First-principles data

cesium cadmium triiodide in Cmmm, No. 65 | HSE06 | net magnetic moment: 0.00 μB per atom
beta-tin, under 2 GPa pressure | GGA-PBEsol | resistivity from phonons at 300 K (in the basal plane): 7.373 μΩ cm | resistivity from phonons at 300 K (along c): 11.61 μΩ cm | electron-phonon coupling constant λ: 0.690 | electrons' mean free path at 300 K: 10.62 nm [experiment: Sn (I41/amd) at ambient pressure: resistivity = 13.1 μΩ cm (single crystal, along c, at normal temperature), electron–phonon coupling constant = 0.72 (tunnelling); Sn (β, I41/amd) at ambient pressure: resistivity = 9.9 μΩ cm (single crystal, in the basal plane, 298 K)]
sodium yttrium sulfide in R3̄m, No. 166 | r²SCAN | volume: 22.6 Å³ per atom [experiment: volume = 22.49 Å³/atom (302 K, diffraction)]
Pd3TlInSe2 in R-3m | GGA-PBE | formation energy: -0.39 eV per atom